Simulation summary

Compound; Symmetry; System; experimental value; Method; Result
Ca4SbAsO; I4mm, #107; 121Sb Mössbauer spectroscopy; -; r2SCAN; "isomer shift at Sb nuclei (InSb standard) 1.82 mm/s; nuclear quadrupole coupling constant of antimony 0.77 mm/s; EFG tensor eigenvalue Vzz for Sb -1.75 ×10²¹ V/m²; EFG asymmetry (Sb) 0.00"
WIr5Ga4; P4/mmm, #123; -; -; r2SCAN; "shear modulus 100 GPa; Young's modulus 267 GPa; Poisson's ratio σ 0.33; density ρ 16.8 g/cc; bulk modulus under hydrostatic loading 262 GPa; universal elastic anisotropy (AU) 0.58"
C40 NbSi2; P6222; -; linear thermal expansion coefficient 8.4 10⁻⁶/K (hexagonal), linear thermal expansion coefficient 11.7 10⁻⁶/K (hexagonal); r2SCAN; "a-axis CTE at 300 K 7.4 ppm/K; coefficient of linear thermal expansion (CLTE) parallel to b at 300 K 7.4 ppm/K; lattice thermal expansion coefficient (1/c)(dc/dT) at 300 K 7.3 ppm/K"
RbTcH2Br8; C2/m; -; -; HSE06; theoretical band gap Eg 0.0 eV
MoB2O6; C2, #5; -; -; r2SCAN; incompressibility 25 GPa
LiLa2Pt4Ge3; P-4m2; -; -; r2SCAN; "5d orbital population per La atom (occupied states) 2.1; band center ε_5d − EF of occupied La states -2.73 eV; 4f orbital population per La atom (occupied states) 0.2; band center ε_4f − EF of occupied La states -2.16 eV; 5d orbital population per Pt atom (occupied states) 9.0; band center ε_5d − EF of occupied Pt states -3.63 eV"
Sc6Zn7; R-3m; -; -; r2SCAN; cell volume per atom 18 A^3/atom
Cs3Mo2O8H; C2/m; -; -; r2SCAN; "hole effective mass at 11° from the normal to the ab plane 6.8 m_e; b-axis hole effective mass 13 m_e; hole eff. mass (11° from a) 18 m_e"
Mg2TeO5; C2/c; holes; -; r²SCAN+SOC; "Seebeck coefficient (1e+18 cm⁻³ doping, 600 K) 784 μV/K; Seebeck coefficient (1e+19 cm⁻³ doping, 600 K) 586 μV/K; Seebeck coefficient (1e+20 cm⁻³ doping, 600 K) 388 μV/K; Seebeck coefficient (1e+21 cm⁻³ doping, 600 K) 195 μV/K"
zinc orthogermanate; I-42d, #122; -; Zn2GeO4 (R-3): bulk modulus 117.8 GPa (powder, 295 K, synchrotron X-ray diffraction in a diamond anvil cell); r2SCAN; incompressibility 123 GPa
Ba2GeTe5; Pnma; -; -; r²SCAN+rVV10; "Ba 5d PDOS at EF (states/eV/Ba atom) 0.046; Ge 4s PDOS at EF (states/eV/Ge atom) 0.21; Ge 4p PDOS at EF (states/eV/Ge atom) 0.043; Te 5s PDOS at EF (states/eV/Te atom) 0.004; Te 5p PDOS at EF (states/eV/Te atom) 0.13"
YAg3In2; C2/m, #12; -; -; r2SCAN; "average Y Bader charge 1.67 e; average Ag Bader charge -0.49 e; average In Bader charge -0.10 e"